First-principles data

## ScCo6Ge6 [P-62m]
r2SCAN results
hydrostatic bulk modulus: 163 GPa

## 1T-MnSe2 [P-3m1]
r2SCAN+rVV10 results
hydrostatic bulk modulus: 31.3 GPa
measured: MnSe2 (Pa-3): bulk modulus 56.1 GPa (powder, synchrotron X-ray diffraction in a diamond-anvil cell)